Simulation summary

Calculations on TeO₂ (Ima2, #46) with DFT (r2SCAN) yield a volume of 16.8 Å³/atom. Experiment gives TeO2 (P41212) a volume of 14.70 Å³/atom (diffraction). With PET-MAD-S 1.6+D3(BJ) (machine-learned potential), we obtain for C₁₈H₁₀Cl₂O₂S₂ (P-1, #2) (pressure: 1 GPa) a volume of 10.4 Å³/atom. Measurements on C18H10Cl2O2S2 (P-1) at ambient pressure find a volume of 11.20 Å³/atom (130 K, diffraction). Calculations on VBr₃ (P-1, #2) with r²SCAN+U+rVV10 yield a volume of 27.5 Å³/atom. With HSEsol, we obtain for Rb2PuCl6 (Fm-3m) a volume of 30.6 Å³/atom. When Rb2PuCl6 (P63mc) is measured, the volume is 31.11 Å³/atom (diffraction). Calculations on Ni₃Sb (I4/mmm, #139) with r²SCAN+rVV10 yield a volume of 12.4 Å³/atom. Experiment gives Ni3Sb (Pmmn) a volume of 13.02 Å³/atom (diffraction). With DFT (r2SCAN), we obtain for gamma-Li₂BeSiO₄ a volume of 9.0 Å³/atom. As measured, Li2BeSiO4 (Pc) has a volume of 8.88 Å³/atom (diffraction). With r²SCAN+D3(BJ), we obtain for As₂S₃ (Pnma, #62) a volume of 21.9 Å³/atom. When As2S3 (P21/c) is measured, the volume is 23.38 Å³/atom (diffraction). Calculations on PbPa₂NpO₈ (I-4m2, #119) with DFT (r2SCAN) yield a volume of 13.7 Å³/atom. Calculations on Ge₃S₄Se₂ (P3m1, #156) with rVV10 yield a volume of 21.5 Å³/atom. With r²SCAN+rVV10, we obtain for C₆H₁₂N₂S₄ (C2/m, #12) a volume of 10.8 Å³/atom. In the lab, it shows a volume of 11.78 Å³/atom (298 K, diffraction). Calculations on CsH₂ICl₈ (P-1, #2) with r²SCAN+rVV10 yield a volume of 25.9 Å³/atom. With DFT (r2SCAN), we obtain for MgRh₅Zn₄ (P4/mmm, #123) a volume of 13.6 Å³/atom. Calculations on Si₄₀C₃₉ (I-4, #82) with DFT (r2SCAN) yield a volume of 10.4 Å³/atom. With DFT (r2SCAN), we obtain for Sn₈GePb₇ (P-4, #81) ((110) plane strained biaxially by -1.6%) a volume of 36.7 Å³/atom. With DFT (r2SCAN), we obtain for 2H-CuAlO2 (P63/mmc) a volume of 9.9 Å³/atom. Measurements on it find a volume of 9.99 Å³/atom (diffraction). With DFT (PBEsol), we obtain for PbGe4S3Te2 (I4mm) a volume of 24.2 Å³/atom. With DFT (r2SCAN), we obtain for Fr₂KInH₂F₄ (I4/mmm, #139) a volume of 20.2 Å³/atom. With HSE12s, we obtain for MoIr (P4/mmm, #123) a volume of 14.4 Å³/atom. As measured, MoIr (Pmma) has a volume of 14.64 Å³/atom (diffraction). With hybrid DFT (HSE06), we obtain for HfTiSi₂ (Amm2, #38) a volume of 15.8 Å³/atom. With DFT (r2SCAN), we obtain for LaMn₃ (Pm, #6) a volume of 21.2 Å³/atom. Calculations on Tl₂PdF₈ (C2/m, #12) with DFT (r2SCAN) yield a volume of 14.3 Å³/atom. With DFT (r2SCAN), we obtain for Ti₁₅MnC₁₃ (R3m, #160) a volume of 11.1 Å³/atom. With DFT (r2SCAN), we obtain for Ta₃V₃C (Fd-3m, #227) a volume of 14.2 Å³/atom. Calculations on Na₃CeZr₂Te₆ (C2/m, #12) with r²SCAN+rVV10 yield a volume of 29.7 Å³/atom. With rVV10, we obtain for PbSe (P3m1) a volume of 31.9 Å³/atom. In experiments on PbSe (Fm-3m), the volume is 28.45 Å³/atom (120 K, diffraction). With revTPSS, we obtain for α-GaF₃ a volume of 12.2 Å³/atom. Experimentally, it has a volume of 11.77 Å³/atom (293 K, diffraction). Calculations on RbNaTiO₃ (C2/c, #15) with DFT (r2SCAN) yield a volume of 14.9 Å³/atom. With DFT (r2SCAN), we obtain for Fe5Ni4 (I4/mmm) a volume of 11.3 Å³/atom. With DFT (PBEsol), we obtain for AgLi₂PS₄ (I-42m, #121) a volume of 19.4 Å³/atom. Calculations on Pd₂In (C2/m, #12) with DFT (r2SCAN) yield a volume of 16.5 Å³/atom. Calculations on MnRhIrGa (F-43m, #216) with DFT (r2SCAN) yield a volume of 13.8 Å³/atom. With DFT (PBEsol), we obtain for HfZrTi₂Ni₂Ru₂ (P-4m2, #115) a volume of 15.0 Å³/atom.